Computed values

According to PET-OMAD-S (machine-learned potential), ordered BaTe0.25Se0.75 in Pm-3m has a Voigt–Reuss–Hill shear modulus of 19.09 GPa, a Hill Young's modulus E_H of 48.62 GPa, a highest phonon frequency at q = 0 for the cell used in the calculation of 133.0 cm-1, a mixing energy relative to BaSe and BaTe in the Fm-3m structure of 26.38 meV/atom, a Poisson's ratio from the Hill-averaged bulk and shear moduli of 0.273 and an isotropic aggregate V_P of 3.461 km s⁻¹.
At the r2SCAN level, In2LuF9 in C2/c shows an average volume per atom of 19.2 Å³ per atom.
According to r2SCAN, GaCo2Mn5 in Pmn21 has a ρ_calc of 7.36 g/cm3 and a density of states at the Fermi level of 0.32 per eV per atom.
As measured, CdS (wurtzite, P63mc) has a bulk modulus of 62.7 GPa. At the PBEsol level, hawleyite (CdS) shows a bulk modulus B of 62 GPa.
Measurements on unstrained Na (Im-3m) find a plasma energy of 5.7 eV (by fitting optical data). At the LDA level, bcc Na ([110], [001] shear strain component = +2.25%) shows a DOS near E_F (about ±0.2 eV) of 0.456 states/eV per atom, an average v_F of 10.77 10⁵ m/s, an orientationally averaged unscreened plasma frequency of 6.054 eV and a direction-averaged ρλ of 13.93 10⁻¹⁶ Ω m².
At the r²SCAN+U level, PdMnK2F6 in I4/mmm shows a net spin moment of 0.00 μB/atom.
According to spin-polarised G0W0 from r²SCAN (with PBEsol+U's spin-orbit coupling added), α-Sr2CrO4 in I4/mmm (start: r²SCAN) has a conduction band edge spin splitting (r2SCAN+G0W0 with SOC) of 0.00 eV and a position of the lowest empty d state relative to the CBM from r²SCAN-based G₀W₀ with spin-orbit coupling of 0.00 eV.
According to PBE, inverse Heusler CoFe2Si has a ρ_calc of 7.50 g/cm3, an energy above the convex hull of competing phases of -11 meV/atom, a cohesive energy E_c of 5.21 eV atom⁻¹ and a density of states at the Fermi level of 0.36 per eV per atom.
According to r2SCAN, Tl2IrS2Cl in P21/m has a ρ_calc of 8.12 g/cm3, an energy above the convex hull of competing phases of 116 meV/atom and a cohesive energy E_c of 3.68 eV atom⁻¹.
At the r2SCAN level, CsTaB2O6 in R-3m shows a ρ_calc of 5.01 g/cm3, an energy above the convex hull of competing phases of 19 meV/atom and a cohesive energy E_c of 6.58 eV atom⁻¹.
According to PBE, TiC2 in P6/mmm has an average volume per atom of 7.9 Å³ per atom.
Experimentally, BeTe (F-43m) has a smallest direct gap of 4.1 eV (298 K). According to HSE06, BeTe in P42/mnm has a calculated minimum vertical gap between the valence and conduction bands of 2.94 eV.
According to SevenNet-l3i5+D3(BJ) (machine-learned potential), a 2D sheet of Janus SnSSe (4 monolayers) has an energy of cleavage of 0.34 J/m^2.
According to r2SCAN, TiHf2N3 in P-3m1 has an enthalpy of formation of -1.89 eV atom⁻¹.
In experiments on ScBa2SbO6 (tetragonal), the density is 6.54 g/cm³. At the r2SCAN level, double perovskite ScBa2SbO6 shows a ρ_calc of 6.42 g/cm3, an energy above the convex hull of competing phases of -126 meV/atom and a cohesive energy E_c of 5.72 eV atom⁻¹.
According to r²SCAN+rVV10, LiB5C in P212121 has a net spin moment of 0.00 μB/atom.
According to a Pourbaix diagram (r²SCAN, with tabulated energies of ions and oxides), RhScSi2 in Pnma (pH: 7) has a ΔG_pbx (pH 7, 1.23 V) of 6.49 eV atom⁻¹, a mole fraction of constituent elements other than O and H leached or evolved as gas at 1.23 V, pH 7 of 25 % and a PBR based on oxygen-containing solid products (pH 7, 1.23 V) of 1.6.
At the HSE06 level, Ga2CuPSe2 in I-4m2 shows an enthalpy of formation of -0.59 eV atom⁻¹.
At the PBE level, BeHBO3 in P21 shows a ρ_calc of 2.64 g/cm3, an energy above the convex hull of competing phases of 22 meV/atom and a cohesive energy E_c of 5.79 eV atom⁻¹.
According to r²SCAN+rVV10, BaNa2P2 in I4/mmm has an enthalpy of formation of -0.79 eV atom⁻¹.
At the PBEsol+DMFT at 600 K with a fixed double counting level, LuMn5Bi6 in C2/m (double counting: fixed, kelvin: 600) shows a proportion of states on the magnetic ions at the poorer edge of the DMFT band gap, defined as 0 if the gap is absent or set by a broad band of 0.0 %.
At the r2SCAN level, InFe7N2 in Fm-3m shows a net spin moment of 1.76 μB/atom.
According to r2SCAN, Ga4Au4Na in I422 has a net spin moment of 0.00 μB/atom.
According to r²SCAN, of the electrons alone, at long wavelengths, CsBr3 in R-3m has a real part of the refractive index of 1.876 and an optical anisotropy Δn of 0.690.
At the r2SCAN level, InAu2Li2 in P41212 shows a net spin moment of 0.00 μB/atom.
At the r²SCAN+rVV10 level, VRbF3 in P63/mmc shows a ρ_calc of 4.32 g/cm3, an energy above the convex hull of competing phases of 33 meV/atom and a cohesive energy E_c of 4.79 eV atom⁻¹.
According to r2SCAN, TcFeF6 in R-3 has a ρ_calc of 4.26 g/cm3, an energy above the convex hull of competing phases of -31 meV/atom and a cohesive energy E_c of 4.48 eV atom⁻¹.
Experiment gives NbKS2 (P63/mmc) a volume of 19.65 Å³/atom (diffraction). According to PBE, NbKS2 in P63/mmc has an average volume per atom of 20.3 Å³ per atom.
At the r2SCAN level, AlLa5 in P-62m (remark: the magnetic order is undecided) shows a net spin moment of 0.00 μB/atom.
When BiOCl (P4/nmm) is measured, the formation enthalpy is -369 kJ/mol, or -1.27 eV/atom (tetragonal). At the r2SCAN level, matlockite-type BiOCl shows an enthalpy of formation of -1.41 eV atom⁻¹.
At the r2SCAN level, AlZnPS in R3 shows a ρ_calc of 2.84 g/cm3, an energy above the convex hull of competing phases of 144 meV/atom and a cohesive energy E_c of 3.57 eV atom⁻¹.
According to r2SCAN, B2 AlRu has an electron-phonon interaction constant lambda of 0.389 and an electronic mean free path ℓ at room temperature of 8.743 nm.